Calculated properties

Crystal  Space group  Case  Method  Remark  Result  experiment
CaFeO3  Pnma  -  r2SCAN+U  -  density ρ 4.46 g/cm^3; energy above the convex hull of competing phases -18 meV/atom; DOS(EF) 0.06 per eV per atom  -
N1 W1 Zr1  P3m1  -  PET-MAD-S 1.6 (machine-learned potential)  without LO-TO splitting  ω_max(Γ) 519 1/cm  -
In1 K1 Te2  I-4m2  -  r2SCAN+rVV10, averaged at 300 K  -  avg. mh* 0.81 m_0  -
Ni3 Rb2 Se4  Fmmm  -  r2SCAN+rVV10, averaged at 300 K  -  avg. mh* 1.48 m_0  -
Br2 Cl2 Ge1 Pb1  P21  -  rev-vdW-DF2  -  volume per atom 27.6 Å³/atom  -
N1 Ti1 W1  P4/nmm  -  DFT-PBEsol  -  incompressibility 257 GPa  -
Ag1 Mo3  Pm-3m  -  DFT-PBE  -  electronic DOS in a window of about ±0.2 eV centered on the Fermi energy 0.625 states/eV per atom; Fermi velocity averaged over the Fermi surface 6.162 10⁵ m/s  -
GeSiC2  P-4m2  +1% uniaxial strain along [001], other dimensions held  HSE06@PBE  -  computed direct band gap 2.677 eV  -
Ba1 La2 S4  I-42d  -  the RPA on the volume (on PBEsol's orbitals)  -  V0 (RPA) 24.96 Å³/atom  -
cotunnite-type SnCl2  Pnma  -  DFT-HSE06  -  computed smallest direct band-gap energy Eg,dir 3.48 eV  band gap 3.9 eV (300 K, diffuse reflectance)
Br1 Cr1 O1  Pmmn  -  r2SCAN+rVV10  -  electron band mass 1.58 m_0  -
As1 Cs1 Mn4 Se3  Amm2  -  DFT-HSE06  -  max. atomic moment 4.29 μB; saturation magnetisation μ_0M_s 0.00 T; energy by which FM order is favored over the best competing order -278 meV per magnetic atom  -
C5 Ta4 Y1  I4/m  (001) surface  DFT-r2SCAN  -  surface energy σ 1.30 J/m^2  -
CuGeO2  P4/nmm  at 7.5 GPa  DFT (LDA)  -  volume per atom 12.7 Å³/atom  -
SrIn4  I4/mmm  -  PET-OMAD-S (machine-learned potential)  -  volume per atom 28.5 Å³/atom  -
Ag1 Co5 Pd1  P21/m  -  EAM (force field)  -  transverse sound velocity vt of the polycrystalline aggregate 2.427 km s⁻¹; Debye temperature derived from elastic moduli 348.0 K  -
Bi1 Cs1  P4/mmm  -  PET-OMAD-S (machine-learned potential)  -  volume per atom 38.0 Å³/atom  -
Li1 P1 Sr1  P-6m2  -  DFT-HSE06  -  computed Eg 1.44 eV  -
CuAu-ordered Ga2PAs  -  ε_biax = -2% in the (001) plane  DFT-r2SCAN  -  volume per atom 21.2 Å³/atom  -
SbHCl2  P21/m  -  r2SCAN+D4  -  formation enthalpy -0.63 eV/atom  -
Ba2MgRhSn2  P4/nmm  -  DFT-r2SCAN  -  density ρ 5.68 g/cm^3; cohesive energy per atom 3.61 eV/atom; DOS(EF) 0.90 per eV per atom  -
C1 Ti1  P63/mmc  ε_biax = -2% in the (10-10) plane  GFN1-xTB (tight binding)  -  E_strained − E_unstrained 5.851 meV/atom; mean in-plane stress (negative in compression) -4.130 GPa  -
Heusler Cu2TiIn  Fm-3m  -  r2SCAN+rVV10  -  density ρ 8.18 g/cm^3; energy above the convex hull of competing phases -2 meV/atom; cohesive energy per atom 4.12 eV/atom; DOS(EF) 0.44 per eV per atom  -
Ce1 F6 Hg3 Se2  P-3m1  -  r2SCAN+D4  -  magnetic moment per atom 0.00 Bohr magnetons per atom  -